Computed values

crystal	symmetry	case	measured	theory	calculated band gap [eV]
NiZr2	I4/mcm	pressurized to 1.5 GPa	NiZr2 (I4/mcm) at ambient pressure: band gap 0 eV (a metal, no gap)	GGA-PBEsol	0.0
Cs2LiLaBr6	Fm-3m	on the lattice of Cs2LiLaCl6	-	GGA-PBEsol	4.0
zinc-blende boron phosphide	-	-	band gap 2.0 eV (300 K)	HSE	2.0
Zn3PI2Br	Pm	-	-	HSEsol	2.6